Simulation summary

Compound & Space group & System & Theory & Remark & Result & measured \\
\hline
Rb2Co(SO4)2·6H2O Tutton's salt & - & - & r2SCAN+U & - & mean Co spin moment together with the spin it induces in its surroundings 3 μ_B & - \\
Au2 F8 Mg1 & No. 14 & - & DFT-r2SCAN & - & vibrational contribution to the free energy at 50 K 53 meV/atom; vibrational contribution to the free energy at 100 K 50 meV/atom; vibrational contribution to the free energy at 200 K 36 meV/atom; vibrational contribution to the free energy at 298 K 13 meV/atom; vibrational contribution to the free energy at 600 K -96 meV/atom; vibrational contribution to the free energy at 1000 K -296 meV/atom & - \\
Mn2 Ni9 Sb1 & No. 123 & - & N12 & - & magnetic moment 0.77 Bohr magnetons per atom & - \\
MgPd2Si & Cmcm & - & DFT-r2SCAN & - & Pd 4d PDOS at EF (states/eV/Pd atom) 0.17; Si 3p PDOS at EF (states/eV/Si atom) 0.41 & - \\
a-Al–Si–O (30.3 at.% Al, 8.1 at.% Si and 61.6 at.% O) & - & - & DFT-r2SCAN & a learned potential made the glass & DC dielectric constant 7.706 & - \\
KTaO3 & C2/c & Ca substituting for K, 1 in 8 & PET-OMat-S (machine-learned potential) & - & ΔE_sub -1.56 eV & - \\
B2 Eu3 N3 Rh2 & No. 139 & - & DFT-r2SCAN & - & electronic density of states at the Fermi level N(EF) 1.01 per eV per atom & - \\
Ag2 Ba1 S3 Se1 Si1 & No. 1 & - & DFT-r2SCAN & signs depend on the cell's orientation & d31 -6.3 pC/N; d32 3.9 pC/N; d33 2.7 pC/N; d34 3.0 pC/N; d35 -3.0 pC/N; d36 -6.3 pC/N & - \\
Pt4 Ta1 & No. 12 & neutral Ta vacancy, 30 atoms per supercell & r2SCAN+D3(BJ)+SOC & - & electronic density of states near the Fermi level (within about 0.4 eV) 0.902 states/eV per atom & - \\
Fr2 S2 Se1 V1 & No. 12 & - & r2SCAN+rVV10 & - & E_hull 4 meV/atom; mass density 4.99 g/cm³; ΔEf with SOC -1.347 eV per atom & - \\
Sr2YAlS5 & Cmc21 & - & DFT-r2SCAN & - & E_hull 20 meV/atom; E_coh 5.04 eV per atom; mass density 3.47 g/cm³ & - \\
Br3 Cl3 Nb1 Rb1 & No. 160 & - & r2SCAN+rVV10 shifted to the HSE06 gap & - & calculated optical absorption onset relative to Eg 0.03 eV; direct optical absorption onset E_onset at 10 μm⁻¹ 2.79 eV; direct absorption coefficient at 589 nm 0.00 per μm; theoretical maximum power conversion efficiency of a 0.5 μm thick solar cell from direct absorption 13.4 % & - \\
Ba1 Ni1 O2 & No. 63 & - & r2SCAN+U & - & elastic compliance S11 at 0 K 7.60 1/TPa; elastic compliance S22 at 0 K 8.31 1/TPa; elastic compliance S33 at 0 K 7.61 1/TPa; elastic compliance S12 at 0 K -3.01 1/TPa; elastic compliance S13 at 0 K 0.02 1/TPa; elastic compliance S23 at 0 K -2.63 1/TPa & - \\
Ca1 O4 W1 & No. 88 & - & DFT-r2SCAN & - & V/N 13.0 Å³/atom & volume = 13.04 Å³/atom (298 K, diffraction) \\
Ba1 Ca2 Sr1 Te4 & No. 10 & - & r2SCAN+rVV10 & - & pressure coefficient of the band gap dE_g/dP -67.8 meV/GPa; calculated bandgap volume deformation potential αV 2.56 eV; calculated derivative of the smallest direct gap with respect to ln V 2.55 eV; bulk modulus under hydrostatic loading 37.8 GPa & - \\
BaRh2Sn & R-3m & -0.75% uniaxial strain along [0001] & PET-OMAD-S (machine-learned potential) & - & lowest Γ-point phonon frequency excluding acoustic modes (imaginary reported as negative) 64.68 cm⁻¹ & - \\
CsCuAlF6 & Imma & - & r2SCAN+U & - & electric field gradient Vzz at Cs 3.97 ×10²¹ V/m²; quadrupole asymmetry parameter for cesium 0.14; magnitude of CQ(Cs) 0.329 MHz; frequency of the uppermost Cs NQR line 0.070 MHz; electric field gradient Vzz at Cu 30.3 ×10²¹ V/m²; quadrupole asymmetry parameter for copper 0.04 & - \\
Cd3 Pb2 Si2 Sr2 Zn1 & No. 5 & - & SG4 & - & V/N 24.8 Å³/atom & - \\
Ag2ZnSiS4 & Pmn21 & electrons & r2SCAN + spin-orbit coupling & - & Seebeck coefficient at 900 K and a carrier concentration of 1e+18 cm⁻³ -454 μV K⁻¹; Seebeck coefficient at 900 K and a carrier concentration of 1e+19 cm⁻³ -261 μV K⁻¹; Seebeck coefficient at 900 K and a carrier concentration of 1e+20 cm⁻³ -103 μV K⁻¹ & - \\
alpha-Bi(SeO3)Cl & - & electrons as charge carriers & HSE06 + spin-orbit coupling & - & (S²σ/τ)_max at T = 300 K 8.7 ×10¹⁰ W/(m K² s); (S²σ/τ)_max at T = 600 K 15 ×10¹⁰ W/(m K² s) & - \\
Ca6Au5Sb & Immm & - & DFT-r2SCAN & - & electronic density of states at the Fermi level N(EF) 0.44 per eV per atom & - \\
Ga2 Nb1 Ni9 & No. 123 & - & DFT-r2SCAN & - & real relative permittivity (n² − k²) at 633 nm -9.2; imaginary dielectric function ε2(633 nm) 28 & - \\
Co (0001)/LaOBr (001) (matlockite type) & - & - & r2SCAN+rVV10 with HSE06 band edges & - & Schottky barrier height for electrons 1.30 eV & - \\
Al2 H4 O9 Si2 & No. 9 & - & r2SCAN+rVV10 & - & stiffness matrix element C44 6.8 GPa; stiffness matrix element C55 6.0 GPa; stiffness matrix element C66 67.9 GPa; stiffness matrix element C15 4.9 GPa; stiffness matrix element C25 4.1 GPa; stiffness matrix element C35 7.5 GPa & - \\